Simulation summary

Formula; Symmetry; System; experimental value; Method; Remark; Result
LaPtSb; F-43m, cubic; -; -; optB88-vdW; -; softest optical mode frequency at q = 0 (negative if unstable) 87.57 cm^-1
Ta2Se(001) grown on CaIn2P2(0001); -; -; -; r2SCAN+rVV10; this method failed a lab check: work of separation; ideal work of separation 0.97 J/m²
CoNi3Pd2; P3m1; -; -; DFT-HSE06; -; calculated energy gap 0.00 eV
C4H9NaO7; P-1, triclinic; -; -; r2SCAN+rVV10; -; "phonon cutoff frequency 3663 cm^-1; highest LO phonon frequency at Γ 3663 cm^-1; average phonon wavenumber 1042 cm^-1; θD (from mean phonon frequency) 1999 K; maximum phonon gap 863 cm^-1; energy of zero-point lattice vibrations 193.8 meV per atom"
BaBi2O6(010); Fddd, orthorhombic; top layer BaBi2O6, then BaBi2O6; -; DFT-r2SCAN; -; "shift of the outer Ba atoms toward the vacuum, relative to the slab midplane -0.18 Å; shift of the outer Bi atoms toward the vacuum, relative to the slab midplane -0.07 Å"
Cu2MnO5; P-1, triclinic; -; -; r2SCAN+U shifted to the HSE06 gap; -; "calculated onset–gap separation (E_onset − E_gap) 0.03 eV; optical absorption edge at 10 μm⁻¹ (direct transitions only) 1.39 eV; linear absorption coefficient (direct transitions, 589 nm) 40 per μm; ideal solar cell efficiency for a 0.5 μm thick absorber with direct absorption only 32.6 %"
Sc3TaRu4; I4/mmm; -; -; DFT-r2SCAN; -; "average net Bader charge per Sc atom 1.50 e; average net Bader charge per Ta atom 1.15 e; average net Bader charge per Ru atom -1.42 e"
YInO3; P63cm, hexagonal; Ge_O defect (site 3 of 4), 1/18 substitution; -; MACE-MPA-0 (machine-learned potential); -; energy of substitution 7.38 eV
GeTaS3; Pnma, orthorhombic; -; -; r2SCAN+rVV10; -; calculated energy gap 0.00 eV
BaNi2TiO6; C2/m; -; -; r2SCAN+U; -; cell volume per atom 11.2 A^3/atom
SrZnSn(PO4)2; P-1; -; -; DFT-r2SCAN; -; CBM effective mass 2.40 m₀
Fe2NiSi; I4/mmm, tetragonal; -; -; DFT-HSE06; -; calculated energy gap 0.00 eV
AcAlOsO6; P312, trigonal; -; -; DFT-HSE06; -; calculated energy gap 1.55 eV
YRuRhSn; F-43m, cubic; -; -; DFT-r2SCAN; -; "unscreened Drude plasma frequency ħω_p 2.09 eV; lowest plasmon energy 13.78 eV; absorptance averaged over the solar spectrum in the opaque limit 48 %; VLT (10 nm film) 31 %; average interband ε₂ between 800 and 2500 nm 36"
Tl16SrLa15Ti15VO64; P4mm; -; -; r2SCAN+U+rVV10; -; heat of formation -2.96 eV per atom
α-quartz-type GaAsO4; P3121; -; C11 = 59.32 GPa (single crystal, Brillouin spectroscopy), C12 = 21.1 GPa (single crystal, Brillouin spectroscopy), C33 = 103.5 GPa (single crystal, Brillouin spectroscopy), C44 = 30.7 GPa (single crystal, Brillouin spectroscopy); DFT-r2SCAN; -; "stiffness matrix element C11 55.2 GPa; stiffness matrix element C12 22.4 GPa; stiffness matrix element C13 24.1 GPa; stiffness matrix element C33 99.3 GPa; stiffness matrix element C44 28.4 GPa; stiffness matrix element C14 -0.3 GPa"
AgGaCr4Se8; F-43m; -; -; DFT-r2SCAN; -; "Curie temperature 134 K; T_ord (mean field) 341 K; paramagnetic Curie temperature θp 341 K; spin wave (SW) bandwidth WSW 78 meV; spin wave stiffness D 73 meV Å²; exchange stiffness constant 1.2 pJ/m"
Sc2Rh3Ir3B4; P2/m; -; -; DFT-r2SCAN; metallic, and in good metals electrons carry most of the heat; "B/G 2.05; longitudinal elastic wave velocity (vl) 6.13 km/s; S-wave velocity VS 3.33 km/s; Debye velocity 3.72 km/s; θD 475 K; minimum lattice thermal conductivity 1.3 W/(m K)"
GaSe; C2/m, monoclinic; Sb_Se defect, most favourable growth environment for this defect, position 4i, (x, y, z) = (0.34, 0, 0.32); -; r2SCAN+rVV10 with HSE06 band edges; further charges may be stable; defect formation energy with EF halfway between the VBM and CBM 0.61 eV
Lu2Al3C3N; P63/mmc, hexagonal; -; -; DFT-HSE06; -; calculated lowest direct bandgap 1.82 eV
N2S3Cl2; P21, monoclinic; -; -; DFT-HSE06; -; "calculated lowest direct bandgap 2.62 eV; calculated SOC-corrected band gap 2.31 eV"
Ba2Si; Pnma, orthorhombic; p-type carriers; -; r2SCAN + SOC; The undoped crystal's own electrons and holes change the coefficient by 10 μV/K or more up to 10¹⁸ per cm³ at 300 K, up to 10¹⁹ at 600 K and up to 10²⁰ at 900 K, and the second set's often at heavier doping and lower temperature too. Those values, of which some even have their sign reversed, hang on the gap, and on giving electrons and holes the same relaxation time. r2SCAN usually makes a gap too narrow. HSE06 gives these bands a gap of 0.32 eV; "thermopower at 300 K for a doping level of 1e+18 cm⁻³ 290 uV/K; thermopower at 300 K for a doping level of 1e+19 cm⁻³ 233 uV/K; thermopower at 300 K for a doping level of 1e+20 cm⁻³ 87 uV/K; thermopower at 300 K for a doping level of 1e+21 cm⁻³ 57 uV/K"
C2H8B2F6LiNO; Cmcm, orthorhombic; -; -; r2SCAN+rVV10; -; "Vzz at the Li nucleus -0.122 ×10²¹ V/m²; lithium electric field gradient (EFG) asymmetry parameter 0.50; size of the Li NMR quadrupolar coupling CQ 0.118 MHz; highest nuclear quadrupole resonance frequency of lithium 0.062 MHz; Vzz at the B nucleus -0.43 ×10²¹ V/m²; boron electric field gradient (EFG) asymmetry parameter 0.15"
ScNb3(PO4)6; R3, rhombohedral; -; -; DFT-r2SCAN; without LO-TO splitting; maximum zone-center phonon frequency (no LO-TO splitting) 1294 cm^-1